DFT results

Y0.9Sc0.1VO4 (I41/a), random alloy by DFT (r2SCAN) → volume 11.7 Å³/atom
monoclinic CuIrS2 (P2/m, no. 10) by DFT (r2SCAN) → volume 16.8 Å³/atom
hexagonal La5In3Br (P63/mcm, no. 193) by r²SCAN+rVV10 → volume 31.7 Å³/atom; vs experiment: volume = 31.74 Å³/atom (293 K, diffraction)
orthorhombic Li4CoF7 (Imm2, no. 44) by r²SCAN+U → volume 11.7 Å³/atom
rhombohedral KMg4Sb3 (R-3m, no. 166), +3% biaxial strain in the (0001) plane by MACE-MPA-0+D3(BJ) (machine-learned potential) → volume 29.8 Å³/atom
PbSi3Ge4 (R3m), -0.75% biaxial strain in the (0001) plane by rev-vdW-DF2 → volume 24.4 Å³/atom
cinnabar (mercuric sulfide), -0.75% uniaxial strain along [0001] by rev-vdW-DF2 → volume 24.2 Å³/atom; vs experiment: unstrained HgS (P3221): volume = 23.55 Å³/atom (diffraction)
HfTa2N (P4/nmm), at 4 GPa by PET-OMat-S (machine-learned potential) → volume 14.9 Å³/atom
zinc-blende beryllia, +3% biaxial strain in the (001) plane by WC → volume 7.2 Å³/atom; vs experiment: unstrained BeO (P63mc): volume = 6.90 Å³/atom (diffraction)
orthorhombic La2Co2NiPtAs4 (C222, no. 21) by DFT (r2SCAN) (remark: doubtful) → volume 18.4 Å³/atom
hexagonal KBa7Ni8O24 (P-6m2, no. 187) by DFT (r2SCAN) → volume 13.2 Å³/atom
MnFe5Ni2 (P42/mmc) by PET-OMat-S (machine-learned potential) → volume 11.4 Å³/atom
CoSc2ZrO6 (R3) by r²SCAN+U → volume 11.7 Å³/atom
rhombohedral Zr3Au2C2 (R-3m, no. 166) by DFT (r2SCAN) → volume 16.3 Å³/atom
stannite Cu2HgSnS4 by PET-OMAD-S (machine-learned potential) → volume 20.8 Å³/atom
Li2MgZnBi2 (P-4m2) by BEEF-vdW → volume 25.9 Å³/atom
scheelite-type lutetium orthovanadate (I41/a, no. 88) by hybrid DFT (HSE06) → volume 11.4 Å³/atom; vs experiment: LuVO4 (I41/amd): volume = 12.80 Å³/atom (298 K, diffraction)
Au2HgSiSe4 (Pmn21) by PET-OMAD-S (machine-learned potential) → volume 24.5 Å³/atom
triclinic ordered W0.5Mo0.5O3 (P-1, no. 2) by r²SCAN+U → volume 13.3 Å³/atom
tetragonal Sn2TiO4 (P42/mbc, no. 135), +1.5% biaxial strain in the (001) plane by DFT-PBEsol → volume 15.6 Å³/atom
rhombohedral (NO)F·3HF (R3, no. 146) by r²SCAN+rVV10 → volume 12.8 Å³/atom
orthorhombic BAl3P3Sb (Amm2, no. 38) by vdW-DF-cx → volume 20.1 Å³/atom
orthorhombic ordered Cd0.2Hg0.2Zn0.6Se (Imm2, no. 44), +3% biaxial strain in the (001) plane by DFT (r2SCAN) → volume 25.7 Å³/atom
GeH3Cl (Cmc21), at 4 GPa by HSE06+D3 → volume 12.9 Å³/atom